{"formula": "Sc₃CuGa₂AlGe₂", "sg": "Amm2, No. 38", "xc": "PBEsol", "mean atomic volume [A^3/atom]": 16.8}
{"formula": "CuCrTe₂", "sg": "P3̄m1, No. 164", "xc": "r2SCAN", "mean atomic volume [A^3/atom]": 21.8}
{"formula": "Ru4C", "sg": "R-3m", "case": "no spin", "xc": "r2SCAN", "mean atomic volume [A^3/atom]": 12.1}
{"formula": "Ba₂Cu₂CmNbO₈", "sg": "P4/mmm, No. 123", "xc": "r2SCAN", "mean atomic volume [A^3/atom]": 13.4}
{"formula": "GeHfO3", "sg": "R3m", "xc": "PBEsol", "mean atomic volume [A^3/atom]": 13.8}
{"formula": "CuSiON", "sg": "Pmc2₁, No. 26", "xc": "HSE06", "mean atomic volume [A^3/atom]": 12.5}
{"formula": "WAlO4", "sg": "P21/c", "xc": "PBEsol", "mean atomic volume [A^3/atom]": 10.1, "experimental value": "WAlO4 (C2/m): volume = 9.78 Å³/atom (diffraction)"}
{"formula": "Zr₂Bi", "sg": "Cmcm, No. 63", "xc": "r2SCAN", "mean atomic volume [A^3/atom]": 23.3}
{"formula": "CrRh₃", "sg": "Pmmn, No. 59", "xc": "r2SCAN", "mean atomic volume [A^3/atom]": 13.5}
{"formula": "alpha-elemental iron", "xc": "LDA", "mean atomic volume [A^3/atom]": 10.5, "experimental value": "volume = 11.77 Å³/atom (300 K, diffraction)"}
{"formula": "orthorhombic heptachromium tricarbide", "xc": "HSEsol", "mean atomic volume [A^3/atom]": 10.5, "experimental value": "volume = 9.63 Å³/atom (diffraction)"}
{"formula": "ordered CaSe₀.₇₅S₀.₂₅", "sg": "P4/mmm, No. 123", "xc": "r²SCAN+rVV10", "mean atomic volume [A^3/atom]": 25.1}
{"formula": "ScPt₂Si", "sg": "Cmcm, No. 63", "xc": "r2SCAN", "mean atomic volume [A^3/atom]": 15.9}
{"formula": "Sr₃RhN₃", "sg": "P6₃/m, No. 176", "xc": "r2SCAN", "mean atomic volume [A^3/atom]": 19.3}
{"formula": "Ti4Te5S", "sg": "C2/m", "xc": "r2SCAN", "mean atomic volume [A^3/atom]": 23.6}
{"formula": "Y₅NS₅", "sg": "C2/m, No. 12", "xc": "r2SCAN", "mean atomic volume [A^3/atom]": 21.6}
{"formula": "FeScAlCrTe₆", "sg": "P2₁/m, No. 11", "xc": "r²SCAN+rVV10", "mean atomic volume [A^3/atom]": 27.2}
{"formula": "Sc2ZrN3", "sg": "Immm", "case": "-1.5% uniaxial strain along [010]", "xc": "SevenNet-l3i5 (machine-learned potential)", "mean atomic volume [A^3/atom]": 11.7}
{"formula": "Ca4N2ClI", "sg": "R-3m", "case": "+1.2% biaxial strain in the (11-20) plane", "xc": "r2SCAN", "mean atomic volume [A^3/atom]": 21.2}
{"formula": "FePt₅", "sg": "Cmmm, No. 65", "xc": "r²SCAN+rVV10", "mean atomic volume [A^3/atom]": 14.7}
{"formula": "WMnFeAl", "sg": "F4̄3m, No. 216", "xc": "AM05", "mean atomic volume [A^3/atom]": 12.2}
{"formula": "Tl₂CuCdInTe₄", "sg": "Cm, No. 8", "case": "no spin", "xc": "r2SCAN", "mean atomic volume [A^3/atom]": 30.8}
{"formula": "K₄Pu₃HfS₈", "sg": "R3̄m, No. 166", "xc": "r²SCAN+rVV10", "mean atomic volume [A^3/atom]": 25.7}
{"formula": "chalcopyrite silver aluminum ditelluride", "case": "+1.6% uniaxial strain along [110]", "xc": "r2SCAN", "mean atomic volume [A^3/atom]": 30.9, "experimental value": "unstrained AgAlTe2 (I-42d): volume = 29.31 Å³/atom (diffraction)"}